Simulation summary

formula	symmetry	case	functional	result	experiment
LiBO$_{2}$	Pna2$_{1}$	-	PET-OMAD, quasi-harmonic to first order, at constant pressure (on a structure that the potential relaxed and DFT didn't)	heat capacity at constant pressure at 300 K by a learned potential 56.0 J/(mol K)	LiBO2 (P21/c): heat capacity 59.8 J/(mol K) (298.15 K)
Co$_{2}$ZrSi$_{2}$	I4/mmm	at 15 GPa	PET-OMAD-S (machine-learned potential)	lowest ω$_{opt}$(Γ) (< 0 if imaginary) 200.1 cm⁻¹; mean coefficient of linear thermal expansion at T = 300 K 5.887 10⁻⁶/K; average Grüneisen parameter at 300 K 1.588; heat capacity at constant pressure (300 K) 103.00 J/(mol K); entropy S at T = 298.15 K 101.70 J/(mol K)	-
NbRhGe	Pnma	element: Ge	PBEsol, harmonic	edge ratio ν$_{high}$/ν$_{low}$ of the lowest-frequency vibrational band gap calculated with PBEsol (1 if no gap opens) 1.07; zero-point vibrational energy calculated with PBEsol 35.1 meV atom⁻¹; phonon entropy at 298 K calculated with the PBEsol functional 90.0 J/(mol K); average Ge vibrational frequency (PBEsol) 221 cm⁻¹; mean force constant of Ge (PBEsol) 232 N/m; Ge RMS thermal displacement per Cartesian direction at 0 K from PBEsol 0.0356 Å	-
Rb$_{3}$Mo$_{7}$S$_{14}$F$_{3}$	P$\bar{1}$	-	r2SCAN+rVV10, harmonic, at constant volume	harmonic heat capacity at 298 K by r2SCAN 580 J/(mol K)	-
RbLaO2	R-3m	-	GGA-PBEsol	entropy S at T = 298.15 K 126.08 J/(mol K)	-
sinoite (Si$_{2}$N$_{2}$O)	-	at 4 GPa	GGA-PBEsol	lowest ω$_{opt}$(Γ) (< 0 if imaginary) 195.5 cm⁻¹; mean coefficient of linear thermal expansion at T = 300 K 2.313 10⁻⁶/K; average Grüneisen parameter at 300 K 0.376; heat capacity at constant pressure (300 K) 68.65 J/(mol K); entropy S at T = 298.15 K 53.20 J/(mol K)	Si2N2O (Cmc21) at ambient pressure: linear thermal expansion coefficient 2.86 10⁻⁶/K (polycrystal, 100% dense, 293 to 473 K, differential dilatometry); Si2N2O (sinoite, Cmc21) at ambient pressure: standard entropy 45.35 J/(mol K) (298.15 K)
LiPtAl$_{2}$	Fm$\bar{3}$m	-	GGA-PBEsol	lowest ω$_{opt}$(Γ) (< 0 if imaginary) 196.5 cm⁻¹; mean coefficient of linear thermal expansion at T = 300 K 11.56 10⁻⁶/K; average Grüneisen parameter at 300 K 1.781; heat capacity at constant pressure (300 K) 88.28 J/(mol K); entropy S at T = 298.15 K 100.28 J/(mol K)	-
BaAuSb	P6$_{3}$/mmc	-	GGA-PBEsol	entropy S at T = 298.15 K 148.35 J/(mol K)	-
TiPtSi	F$\bar{4}$3m	-	GGA-PBEsol	lowest ω$_{opt}$(Γ) (< 0 if imaginary) 258.0 cm⁻¹; mean coefficient of linear thermal expansion at T = 300 K 6.274 10⁻⁶/K; average Grüneisen parameter at 300 K 1.532; heat capacity at constant pressure (300 K) 67.14 J/(mol K); entropy S at T = 298.15 K 78.33 J/(mol K)	-
B11 TiCu	-	-	PET-MAD, by thermodynamic integration	melting point predicted by a universal machine-learning interatomic potential 1286 K; latent heat of fusion (universal MLIP) 33.2 kJ/mol; relative volume change upon melting from a universal machine-learning interatomic potential 2.8 %	melting point 1258 K
ordered Cs$_{0.25}$K$_{0.75}$I	Pm$\bar{3}$m	-	GGA-PBEsol	average electronic part of the relative permittivity 2.913; mean coefficient of linear thermal expansion at T = 300 K 43.20 10⁻⁶/K; heat capacity at constant pressure (300 K) 52.72 J/(mol K); entropy S at T = 298.15 K 115.04 J/(mol K); n$_{avg}$ (long-wavelength limit, mean over directions) 1.707; optical birefringence (extraordinary minus ordinary) 0.000	-
Cs$_{3}$InGa$_{2}$S$_{6}$	C2/c	-	a learned potential, harmonic, on a structure that the potential relaxed and DFT didn't	ω$_{upper}$/ω$_{lower}$ of the lowest phonon gap (MLIP, 1 if none) 1.07; E$_{ZP}$ (ML potential) 31.2 meV atom⁻¹; harmonic lattice entropy at 298 K from ML force field phonons 472 J/(mol K)	-